Ba4Nb3O12 (space group P63mc)
functional: r2SCAN meta-GGA
saturation magnetisation μ_0M_s: 0.041 T
electron spin polarisation at ε_F: -96 %

LaSc6Zr2 (space group No. 187)
functional: r2SCAN meta-GGA
saturation magnetisation μ_0M_s: 0.17 T
electron spin polarisation at ε_F: -10 %

Ce5Ge3C (space group No. 6)
functional: r2SCAN meta-GGA
saturation magnetisation μ_0M_s: 0.22 T
electron spin polarisation at ε_F: 91 %

PuI2Cl (space group Immm)
functional: r²SCAN+rVV10
saturation magnetisation μ_0M_s: 0.36 T

BaAg2NpBr8 (space group No. 2)
functional: r²SCAN+rVV10
saturation magnetisation μ_0M_s: 0.090 T

Rb2CuF4 (space group Cmce)
functional: r²SCAN+U
saturation magnetisation μ_0M_s: 0.098 T

LaCeSe2S (space group Cmcm)
functional: r²SCAN+rVV10
saturation magnetisation μ_0M_s: 0.083 T
electron spin polarisation at ε_F: 86 %

Mg2Co5SnB2 (space group No. 127)
functional: r2SCAN meta-GGA
saturation magnetisation μ_0M_s: 0.006 T
electron spin polarisation at ε_F: -19 %

ZnCoFe4O8 (space group No. 160)
functional: r²SCAN+U
saturation magnetisation μ_0M_s: 0.54 T
observed: Co0.5Zn0.5Fe2O4 (alloy, Fd-3m): saturation moment per atom = 0.8286 μB (nanostructure, 4 K, VSM to 10 T)

Rb2CeCuF8 (space group P-1)
functional: r²SCAN+U
saturation magnetisation μ_0M_s: 0.059 T

Gd3In5O12 (space group Ia-3d)
functional: r2SCAN meta-GGA
saturation magnetisation μ_0M_s: 0.87 T

MnNi3 (space group No. 65)
functional: r2SCAN meta-GGA
saturation magnetisation μ_0M_s: 1.48 T
electron spin polarisation at ε_F: -54 %
observed: MnNi3 (L1_2, Pm-3m): saturation magnetisation = 1 T

Rb3CeBi2Se6 (space group No. 12)
functional: r²SCAN+rVV10
saturation magnetisation μ_0M_s: 0.030 T

Ca2US4 (space group Pbam)
functional: r2SCAN meta-GGA
saturation magnetisation μ_0M_s: 0.14 T

Cr3Pt5 (space group No. 65)
functional: r2SCAN meta-GGA
saturation magnetisation μ_0M_s: 0.32 T
electron spin polarisation at ε_F: 28 %

Lu6Mn23 (space group No. 225)
functional: r2SCAN meta-GGA
saturation magnetisation μ_0M_s: 0.82 T
electron spin polarisation at ε_F: 64 %
observed: saturation moment per atom = 0.317 μB (spontaneous magnetization)

Y2Sc4Ge3O2 (space group No. 139)
functional: r2SCAN meta-GGA
saturation magnetisation μ_0M_s: 0.047 T
electron spin polarisation at ε_F: 13 %

Cs2Pu3Br8 (space group No. 12)
functional: r²SCAN+rVV10
saturation magnetisation μ_0M_s: 0.41 T
electron spin polarisation at ε_F: 100 %

MgV6O15 (space group No. 8)
functional: r²SCAN+U
saturation magnetisation μ_0M_s: 0.090 T
electron spin polarisation at ε_F: 100 %

Ti7Ga2 (space group No. 164)
functional: r2SCAN meta-GGA
saturation magnetisation μ_0M_s: 0.12 T
electron spin polarisation at ε_F: -14 %

KCdZnF6 (space group No. 149)
functional: r2SCAN meta-GGA
saturation magnetisation μ_0M_s: 0.078 T
electron spin polarisation at ε_F: -100 %

ScNpCl6 (space group C2/m)
functional: r²SCAN+rVV10
saturation magnetisation μ_0M_s: 0.21 T

PuRuB2 (space group No. 62)
functional: r2SCAN meta-GGA
saturation magnetisation μ_0M_s: 1.00 T
electron spin polarisation at ε_F: 65 %

Mn2Fe3Zn (space group No. 123)
functional: r2SCAN meta-GGA
saturation magnetisation μ_0M_s: 0.40 T
electron spin polarisation at ε_F: -28 %

Li5CrBr8 (space group No. 65)
functional: r²SCAN+U
saturation magnetisation μ_0M_s: 0.11 T

KNa2PuI6 (space group No. 146)
functional: r²SCAN+rVV10
saturation magnetisation μ_0M_s: 0.14 T

Ba3Ca4 (space group No. 139)
functional: r2SCAN meta-GGA
saturation magnetisation μ_0M_s: 0.006 T

BaYOsO6 (space group P312)
functional: r2SCAN meta-GGA
saturation magnetisation μ_0M_s: 0.078 T

Ni3Cu (space group No. 166)
functional: r2SCAN meta-GGA
saturation magnetisation μ_0M_s: 0.43 T
electron spin polarisation at ε_F: -66 %

CsGdNb6Cl18 (space group R3)
functional: r²SCAN+rVV10
saturation magnetisation μ_0M_s: 0.13 T

La2AgBi (space group P4/mmm)
functional: r²SCAN+rVV10
saturation magnetisation μ_0M_s: 0.094 T
electron spin polarisation at ε_F: 7 %

EuPdCuP2 (space group No. 119)
functional: r2SCAN meta-GGA
saturation magnetisation μ_0M_s: 0.96 T
electron spin polarisation at ε_F: 47 %